compound & space group & system & functional & result & measured \\
\hline
triclinic B4BaLa2O12Th & P-1, no. 2 & - & r2SCAN meta-GGA & E_form -3.3 eV atom⁻¹ & - \\
tetragonal Ba2CoCu2O2S2 & I4/mmm, no. 139 & at 12 GPa & DFT (PBEsol) & DOS near E_F (about ±0.2 eV) 0.320 states/eV per atom; spin polarization P close to the Fermi level -53.00 %; largest on-site spin moment 1.452 Bohr magnetons & Ba2CoCu2O2S2 (I4/mmm) at ambient pressure: ordered moment 4.45 μB (for Co, powder neutron diffraction) \\